Cu hopping between interstitial positions in HfSiO4 (zircon-type, +1 charge state) was studied in HSE06 (remark: this method missed its lab check), where its diffusion barrier along [0 0 1] equals 0.05 eV.
Within r²SCAN, Ca5TaN5 (Pbcm) is found to have an electron DOS mass m_de of 0.43 m₀, a N_c at 300 K of 7.1e+18 cm⁻³, an E_CB2 − E_CB1 of 0.49 eV, an effective mass (holes) of 4.7 m₀, an effective hole mass for density of states calculations of 4.8 m₀ and an effective density of states in the valence band at 300 K of 2.7e+20 cm⁻³.
C6H5ClN2O2 (Pc) (at 1 GPa) was studied in rVV10, where its average volume per atom equals 10.0 A^3/atom. In experiments on C6H5ClN2O2 (Pc) at ambient pressure, the volume is 11.31 Å³/atom (293 K, diffraction).
Within HSE06, BiAg3Se4 (C2/m, #12) is found to have a computed energy gap of 0.00 eV.
RhBi2AgO6 (R3, #146) (at a temperature of 300 K) was studied in r²SCAN, where its cubic-to-harmonic force ratio in percent at classical thermal displacements equals 17, its percent 4-phonon contribution to τ⁻¹ of heat-carrying phonons equals 14 and its percentage of lattice thermal conductivity from wave-like tunnelling equals 25.
Sc2RhGe2 (P4/mbm) was studied in r²SCAN, where its ⟨ε_2^inter⟩ (800–2500 nm) equals 18.
AlNi9Ta2 (P4/mmm, #123) was studied in r²SCAN, where its reflectivity at 450 nm equals 61 %, its reflectivity at 550 nm equals 62 %, its reflectivity at 633 nm equals 58 % and its reflectivity at 650 nm equals 58 %.
Os2B3 (P6_3/mmc, #194) was studied in BEEF-vdW, where its average volume per atom equals 9.7 A^3/atom.